| crystal | space group | case | experiment | functional | remark | result |
|---|---|---|---|---|---|---|
| Hf2Pd3Ag | P4mm | - | - | SevenNet-0 (machine-learned potential) | - | polycrystalline shear modulus in the Voigt-Reuss-Hill approximation 27.57 GPa; Young's modulus (Voigt–Reuss–Hill average) 77.96 GPa; c11 169.5 GPa; c12 160.7 GPa; c13 121.8 GPa; c33 213.8 GPa |
| GeTe | P21 | - | GeTe (R3m): shear modulus 23.4 GPa (ultrasonic pulse-echo time of flight), Young's modulus 50.9 GPa (resonant ultrasound spectroscopy at room temperature) | MACE-MPA-0+D3(BJ) (machine-learned potential) | doubtful: this method may have relaxed the cell to another structure than the given one | polycrystalline shear modulus in the Voigt-Reuss-Hill approximation 13.88 GPa; Young's modulus (Voigt–Reuss–Hill average) 35.28 GPa |
| orthorhombic RhIn2 | Pnma | - | - | PET-OMat-S (machine-learned potential) | doubtful: it relaxed to a cell whose proportions differ from the given one's by over 8% | polycrystalline shear modulus in the Voigt-Reuss-Hill approximation 32.33 GPa; Young's modulus (Voigt–Reuss–Hill average) 85.84 GPa; ΔE relative to Fm-3m -6.70 meV per atom; Hill-averaged Poisson ratio 0.328; speed of sound (longitudinal, polycrystalline) 3.708 km/s; polycrystalline shear wave velocity 1.877 km/s |
| cubic MgZrRu4 | F-43m | - | - | PET-OMat-S (machine-learned potential) | - | polycrystalline shear modulus in the Voigt-Reuss-Hill approximation 39.62 GPa; Young's modulus (Voigt–Reuss–Hill average) 111.3 GPa; c11 224.6 GPa; c12 179.4 GPa; c44 57.70 GPa; Hill-averaged Poisson ratio 0.405 |
| tetragonal HfWO4 | I-4m2 | - | - | SevenNet-0 (machine-learned potential) | doubtful: it relaxed to a cell whose proportions differ from the given one's by over 8% | polycrystalline shear modulus in the Voigt-Reuss-Hill approximation 26.13 GPa; Young's modulus (Voigt–Reuss–Hill average) 73.30 GPa; c11 220.3 GPa; c12 87.54 GPa; c13 102.9 GPa; c33 133.6 GPa |
| AuAlI4 | I-4 | - | - | PET-OMAD-S+D3(BJ) (machine-learned potential) | - | polycrystalline shear modulus in the Voigt-Reuss-Hill approximation 9.56 GPa; Young's modulus (Voigt–Reuss–Hill average) 24.29 GPa; c11 25.21 GPa; c12 12.10 GPa; c13 14.66 GPa; c33 26.33 GPa |
| Pb2CdSnTe4 | R3m | - | - | PET-MAD-S 1.6 (machine-learned potential) | - | polycrystalline shear modulus in the Voigt-Reuss-Hill approximation 16.27 GPa; Young's modulus (Voigt–Reuss–Hill average) 43.05 GPa; c11 57.91 GPa; c12 31.57 GPa; c13 31.32 GPa; c33 60.12 GPa |
| rhombohedral YNi2TaO6 | R3 | in the unit cell of ScNi2TaO6 | - | PBEsol | - | polycrystalline shear modulus in the Voigt-Reuss-Hill approximation 56.52 GPa; Young's modulus (Voigt–Reuss–Hill average) 155.1 GPa; c11 287.7 GPa; c12 185.9 GPa; c13 163.1 GPa |
| hexagonal Ca2Zn2GeSn | P-6m2 | - | - | PET-OMat-S (machine-learned potential) | - | polycrystalline shear modulus in the Voigt-Reuss-Hill approximation 35.41 GPa; Young's modulus (Voigt–Reuss–Hill average) 84.11 GPa; c11 121.2 GPa; c12 30.34 GPa; c13 22.64 GPa; c33 49.50 GPa |
| monoclinic AgCd2InSe4 | Cm | - | - | PBEsol | - | polycrystalline shear modulus in the Voigt-Reuss-Hill approximation 14.14 GPa; Young's modulus (Voigt–Reuss–Hill average) 38.73 GPa; Hill-averaged Poisson ratio 0.369; speed of sound (longitudinal, polycrystalline) 3.456 km/s; polycrystalline shear wave velocity 1.572 km/s; elastic Debye temperature θ_D 174.4 K |
| La6InGe2 | P-62m | - | - | PET-OMat-S (machine-learned potential) | - | polycrystalline shear modulus in the Voigt-Reuss-Hill approximation 16.03 GPa; Young's modulus (Voigt–Reuss–Hill average) 42.81 GPa; c11 63.85 GPa; c12 40.09 GPa; c13 30.73 GPa; c33 60.80 GPa |
| Ag2CdSnSe2Te2 | Fmm2 | - | - | PET-MAD-S 1.6 (machine-learned potential) | - | polycrystalline shear modulus in the Voigt-Reuss-Hill approximation 12.21 GPa; Young's modulus (Voigt–Reuss–Hill average) 33.50 GPa; Hill-averaged Poisson ratio 0.372; speed of sound (longitudinal, polycrystalline) 3.219 km/s; polycrystalline shear wave velocity 1.454 km/s; elastic Debye temperature θ_D 155.5 K |